DFT results

We ran hybrid DFT (HSE06) on Ta3CS3 in P21/m and found that its calculated band gap is 0.00 eV. When NbRh6Ga5 in Immm is calculated with DFT (r2SCAN), the states at the Fermi level per eV per atom of its element (Nb 4d) is 0.66, the states at the Fermi level per eV per atom of its element (Rh 4d) is 0.37, the states at the Fermi level per eV per atom of its element (Ga 4s) is 0.029 and the states at the Fermi level per eV per atom of its element (Ga 4p) is 0.16. When YCuO2 in R-3m (temperature: 300) is calculated with Boltzmann equation in PET-MAD, on a structure that the potential relaxed and DFT didn't, the share of the lattice thermal conductivity that is tunnelling between modes at 300 K by the Boltzmann equation in a learned potential is 0.52 %, the share of the heat-carrying phonons' scattering that is by four-phonon collisions at 300 K by the Boltzmann equation in a learned potential is 16.7 %, the free path beyond which half of the heat is carried at 300 K by the Boltzmann equation in a learned potential is 136.3 nm, the lattice thermal conductivity along a at 300 K by the Boltzmann equation in a learned potential is 19.57 W/(m K), the lattice thermal conductivity along b at 300 K by the Boltzmann equation in a learned potential is 19.57 W/(m K) and the lattice thermal conductivity along c at 300 K by the Boltzmann equation in a learned potential is 24.75 W/(m K). When ZrGa2 in Cmmm is calculated with DFT (r2SCAN) (remark: without LO-TO splitting), the top optical phonon is 245 cm⁻¹. We ran r²SCAN shifted to the HSE06 gap on NH4RbSO4 in Pnma and found that its onset of direct absorption at 1 per μm is 8.53 eV, its calculated onset above band gap is 1.48 eV, its onset of direct absorption at 10 per μm is 9.11 eV, its direct absorption at 589 nm is 0.00 per μm and its efficiency of an ideal solar cell 0.5 μm thick by direct absorption is 0.0 %. When Ba7BrClF12 in P-6 is calculated with DFT (r2SCAN), the mean Bader charge (Ba) is 1.69 e, the mean Bader charge (Br) is -0.78 e, the mean Bader charge (Cl) is -0.82 e and the mean Bader charge (F) is -0.85 e. When AgCuSnF6 in P-31c is calculated with DFT (r2SCAN), the electrons per atom (filled shells, Ag 4d) is 10, the band centre from the Fermi level (filled shells, Ag 4d) is -2.87 eV, the band centre from the Fermi level (filled shells, Cu 3d) is -0.46 eV, the electrons per atom (filled shells, Sn 5s) is 0.6 and the band centre from the Fermi level (filled shells, Sn 5s) is -10.26 eV. We ran r²SCAN+rVV10 on RbKNa2S2 in P4mm and found that its mean phonon frequency (Rb) is 77 cm-1, its mean phonon frequency (K) is 97 cm-1, its mean phonon frequency (Na) is 182 cm-1 and its mean phonon frequency (S) is 172 cm-1. We ran DFT (r2SCAN) on AuAl(101) in P4/nmm (film 8.8 angstroms in thickness) and found that its work function is 4.34 eV. We ran r²SCAN shifted to the HSE06 gap on GeRuS in Pmn21 and found that its calculated onset above band gap is 0.33 eV, its onset of direct absorption at 10 per μm is 2.02 eV, its direct absorption at 589 nm is 15 per μm and its efficiency of an ideal solar cell 0.5 μm thick by direct absorption is 21.9 %. We ran r²SCAN+rVV10 with HSE06 band edges on the WTeSe/PtSSe vdW heterojunction (remark: this method failed a lab check: barrier for holes) and found that its hole barrier from the lower sheet into the upper is -0.610 eV. We ran PBEsol+DMFT on HfMoN2 in P-6m2 and found that its largest lasting moment of a d shell in the paramagnet is 0.200 μB, its largest instantaneous moment of a d shell is 1.715 μB and its mass enhancement of the quasiparticles is 1.194. When the MoSSe/WSe2 vdW heterojunction is calculated with r²SCAN+rVV10 with HSE06 band edges, the electron barrier from the lower sheet into the upper is -0.122 eV. When HfRh in Pm-3m is calculated with r²SCAN+D4, the energy of formation is -0.85 eV per atom. In the lab, it shows a formation enthalpy of -191.6 kJ/mol (experimental value quoted from Topor and Kleppa). When Sr3Ga4Si2 in C2/m is calculated with DFT (r2SCAN), the shear modulus is 45.7 GPa, the Young's modulus is 107 GPa, the Poisson ratio is 0.17, the density is 4.51 g/cm³, the hydrostatic bulk modulus is 52.9 GPa and the universal anisotropy index is 0.31. We ran r²SCAN+rVV10 on K3OI (110) on CaNb2O6 (010) and found that its work of separation is 0.39 J/m², its shortest distance across is 2.69 Å and its interface dipole is -2.18 eV.